DFT results

Compound & Space group & System & Method & V(300 K) from SCPH with an ML potential [Å³ per atom] & experimental value \\
\hline
Na5LiBi2 & Pmm2 & temperature: 300 & PET-OMAD, anharmonic (SCPH), at 300 K (on a structure that the potential relaxed and DFT didn't) & 27.95 & - \\
BiF$_{3}$ & P6$_{3}$/mmc, no. 194 & temperature: 300 & PET-OMAD, anharmonic (SCPH), at 300 K (on a structure that the potential relaxed and DFT didn't) & 13.10 & BiF3 (Fm-3m): volume 12.09 Å³/atom (295 K, diffraction) \\
BaSc2F8 & Fm-3m & temperature: 300 & PET-OMAD, anharmonic (SCPH), at 300 K, on a structure that the potential relaxed and DFT didn't & 26.38 & - \\
NaAg$_{2}$CoF$_{6}$ & Fm-3m, no. 225 & temperature: 300 & PET-OMat, anharmonic (SCPH), at 300 K (on a structure that the potential relaxed and DFT didn't) & 13.84 & - \\
Cs2KNa3As2 & R-3m & temperature: 300 & PET-OMAD, anharmonic (SCPH), at 300 K (on a structure that the potential relaxed and DFT didn't) & 39.67 & - \\
ordered Rb$_{0.5}$Na$_{2.5}$As & P4/mmm, no. 123 & temperature: 300 & PET-OMAD, anharmonic (SCPH), at 300 K (on a structure that the potential relaxed and DFT didn't) & 25.45 & - \\
CuSn$_{3}$SbTe$_{5}$ & R3m, no. 160 & temperature: 300 & PET-OMAD, anharmonic (SCPH), at 300 K (on a structure that the potential relaxed and DFT didn't) & 29.13 & - \\
Sr$_{3}$ThN$_{3}$H & Pm-3m, no. 221 & temperature: 300 & PET-OMat, anharmonic (SCPH), at 300 K, on a structure that the potential relaxed and DFT didn't & 18.63 & - \\